{"compound": "strontium lanthanum yttrium selenide Sr2LaYSe4", "space_group": "P2/m", "method": "r2SCAN+rVV10", "elastic modulus c46 [GPa]": 22.2}
{"compound": "Au-Zn-Al compound Au2ZnAl2", "space_group": "Pmmn", "method": "DFT-r2SCAN", "volume [A^3/atom]": 17.2}
{"compound": "La4PdGa", "space_group": "C2/c", "method": "DFT-r2SCAN", "bare intraband plasma frequency ħω_p [eV]": 2.26, "smallest principal Drude plasma energy ħω_p [eV]": 2.13, "energy of the lowest plasmon mode [eV]": 10.78, "plasmonic quality factor −ε_1/ε_2 at 633 nm": 0.38, "fraction of incident sunlight absorbed by an opaque specimen [%]": 35, "luminous transmittance of a 10 nm thick film [%]": 22}
{"compound": "Ti-Co-Rh-Ir compound TiCoRhIr", "space_group": "Pmmm", "method": "DFT-r2SCAN", "⟨q_Bader⟩(Ti) [e]": 1.56, "⟨q_Bader⟩(Co) [e]": 0.14, "⟨q_Bader⟩(Rh) [e]": -0.67, "⟨q_Bader⟩(Ir) [e]": -1.03}
{"compound": "Ag6ClF7", "space_group": "R3", "method": "DFT-HSE06", "calculated min. direct gap [eV]": 0.29, "calculated band-gap energy (incl. SOC) [eV]": 0.17, "calculated smallest same-k valence-to-conduction gap with SOC [eV]": 0.22}
{"compound": "potassium lanthanum sulfide (10-11) [R-3m] on a copper indium sulfide (110) [I-42d] substrate", "method": "r2SCAN+rVV10", "work per unit area to separate the interface into two free surfaces [J/m^2]": 0.577, "smallest cross-interface atomic separation [Å]": 2.31, "interface dipole Δ [eV]": -1.70}
{"compound": "La-Y-Sc compound LaY15Sc4", "space_group": "P4/mmm", "method": "DFT-r2SCAN", "volume [A^3/atom]": 32.0}
{"compound": "Mg-Hf-Pt compound MgHfPt", "space_group": "P4/nmm", "method": "DFT-r2SCAN", "reflectivity (450 nm) [%]": 49, "reflectivity (550 nm) [%]": 63, "reflectivity (633 nm) [%]": 64, "reflectivity (650 nm) [%]": 62}
{"compound": "Cd2PCl", "space_group": "I-42d", "method": "r2SCAN+rVV10", "hole eff. mass (ab plane) [m_e]": 2.2, "hole effective mass along the c axis [m_e]": 1.3}
{"compound": "TaZr2S5Se", "space_group": "P3m1", "method": "SevenNet-l3i5 (machine-learned potential)", "remark": "doubtful: it includes the strain energy of another functional's geometry", "enthalpy of formation [eV atom⁻¹]": -1.19}
{"compound": "Rb2PuI4Cl2", "space_group": "C2/m", "method": "r2SCAN+U", "Pu–Cl nearest-neighbor distance [Å]": 2.59, "Pu–I nearest-neighbor distance [Å]": 3.01, "Rb–Cl nearest-neighbor distance [Å]": 3.39}
{"compound": "RbTlGeS3", "space_group": "C2/m", "method": "r2SCAN+rVV10", "m_e* [m_e]": 1.10}
{"compound": "Y6GeC2S3", "space_group": "C2/m", "method": "DFT-r2SCAN", "Bader volume averaged over Y sites [Å³]": 14.8, "Bader volume averaged over Ge sites [Å³]": 30.6, "Bader volume averaged over C sites [Å³]": 22.0, "Bader volume averaged over S sites [Å³]": 27.8}
{"compound": "barium yttrium telluride BaYTe2", "space_group": "R-3m", "method": "DFT-PBEsol", "lowest Γ-point phonon frequency excluding acoustic modes (imaginary reported as negative) [cm^-1]": 91.49, "phonon-limited basal-plane resistivity at 300 K [uOhm cm]": 25.79, "c-axis resistivity due to electron-phonon scattering at 300 K [uOhm cm]": 30.48, "electron-phonon coupling strength λ": 0.291, "mean free path l_e of conduction electrons at 300 K [nm]": 8.281}
{"compound": "C10H16N2O8Pd", "space_group": "P1", "method": "rVV10", "remark": "doubtful", "directionally averaged hole effective mass (harmonic mean) [m_e]": 8.979}
{"compound": "Ag12Hg6Ge5RuS24", "space_group": "P1", "method": "r2SCANh", "calculated band-gap energy (incl. SOC) [eV]": 1.27, "ρ [g/cm3]": 5.60, "decomposition energy (negative if stable) [meV/atom]": 44}
{"compound": "barium strontium calcium telluride Ba2SrCaTe4", "space_group": "P2/m", "method": "r2SCAN + SOC", "intrinsic conductivity per unit relaxation time (σ/τ) along the best-conducting principal axis at T = 900 K [×10¹⁸ per Ω m s]": 0.00030, "σ/τ (no doping, second principal direction, T = 900 K) [×10¹⁸ per Ω m s]": 0.00029, "electrical conductivity divided by relaxation time (undoped, third-best conducting axis, 900 K) [×10¹⁸ per Ω m s]": 0.00029}
{"compound": "magnesium chromium hydride Mg2CrH6", "space_group": "Fm-3m", "method": "DFT-r2SCAN", "CIE L*": 33, "CIE a*": -4, "b* value": -22, "C*_ab": 22}
{"compound": "Pd-Bi compound Pd5Bi", "space_group": "C2/m", "method": "DFT-r2SCAN", "Re ε_r at 633 nm wavelength": -8.7, "imaginary part of the dielectric function at 633 nm": 21}
{"compound": "CuAuZn6", "space_group": "P-1", "method": "DFT-r2SCAN", "elastic modulus c44 [GPa]": 46.0, "elastic modulus c55 [GPa]": 44.7, "elastic modulus c66 [GPa]": 44.1, "elastic modulus c14 [GPa]": 2.0, "elastic modulus c15 [GPa]": -7.7, "elastic modulus c16 [GPa]": -4.7}
{"compound": "titanium nickel silicide Ti2NiSi2", "space_group": "P4/mbm", "method": "MS-B86bl", "calculated bandgap energy [eV]": 0.00}
{"compound": "niobium monoboride (001) [Cmcm]/praseodymium oxytelluride (101) [I4/mmm] stack", "method": "r2SCAN+rVV10 with HSE06 band edges", "remark": "this method failed a lab check: a barrier's change between two metals on one substrate; 4f levels left out", "E_c − E_F at the interface [eV]": 0.67, "E_F − E_v at the interface [eV]": 1.57}
{"compound": "a-Hf-Ba-O (cation ratio Hf:Ba = 78:22)", "method": "r2SCAN+rVV10", "remark": "a learned potential made the glass", "Cahill-Pohl lower limit to the thermal conductivity at 300 K [W/m-K]": 0.73, "high-temperature amorphous limit of thermal conductivity (Cahill–Pohl) [W/m-K]": 0.79, "v_L [km s⁻¹]": 4.10, "shear sound velocity [km s⁻¹]": 2.14}
{"compound": "FrMgVF6", "space_group": "Imma", "method": "r2SCAN+U", "average vanadium spin moment with its induced spin polarisation included [Bohr magnetons]": 2}
{"compound": "VOF", "space_group": "Pmn21", "method": "r2SCAN+U", "net magnetization [μ_B/atom]": 0.67}
{"compound": "Fe2H2Br7", "space_group": "P1", "method": "r2SCAN+U+rVV10", "H–Br nearest-neighbor distance [Å]": 1.51, "Fe–Br nearest-neighbor distance [Å]": 2.29}
{"compound": "MgTlO6Br", "space_group": "P312", "method": "MACE-MPA-0 (machine-learned potential)", "lowest Γ-point phonon frequency excluding acoustic modes (imaginary reported as negative) [cm^-1]": 91.39}
{"compound": "yttrium zirconium ruthenium nitride Y4ZrRu2N", "space_group": "C2/c", "method": "DFT-r2SCAN", "shear modulus μ [GPa]": 38, "Young's modulus E [GPa]": 102}
{"compound": "C6H6N4O2", "space_group": "P-1", "system": "+2% biaxial strain in the (100) plane, other dimensions held", "method": "rVV10", "calculated minimum direct energy gap [eV]": 2.436}
{"compound": "YRh2", "space_group": "Fd-3m", "measured": "volume 17.49 Å³/atom (diffraction)", "method": "DFT-HSE06", "volume [A^3/atom]": 17.4}
{"compound": "Cs3K(NO3)2", "space_group": "P-3m1", "method": "DFT-HSE06", "calculated bandgap energy [eV]": 2.99}
{"compound": "IrPTe", "space_group": "Pbca", "system": "holes in the valence band", "method": "r2SCAN + SOC", "remark": "The undoped crystal's own electrons and holes change the coefficient by 10 μV/K or more up to 10¹⁸ per cm³ at 900 K, and the second set's often at heavier doping and lower temperature too. Those values hang on the gap, and on giving electrons and holes the same relaxation time. r2SCAN usually makes a gap too narrow. HSE06 gives these bands a gap of 1.54 eV", "peak thermoelectric power factor per relaxation time at 300 K [×10¹⁰ W/(m K² s)]": 14, "peak thermoelectric power factor per relaxation time at 600 K [×10¹⁰ W/(m K² s)]": 32, "peak thermoelectric power factor per relaxation time at 900 K [×10¹⁰ W/(m K² s)]": 42}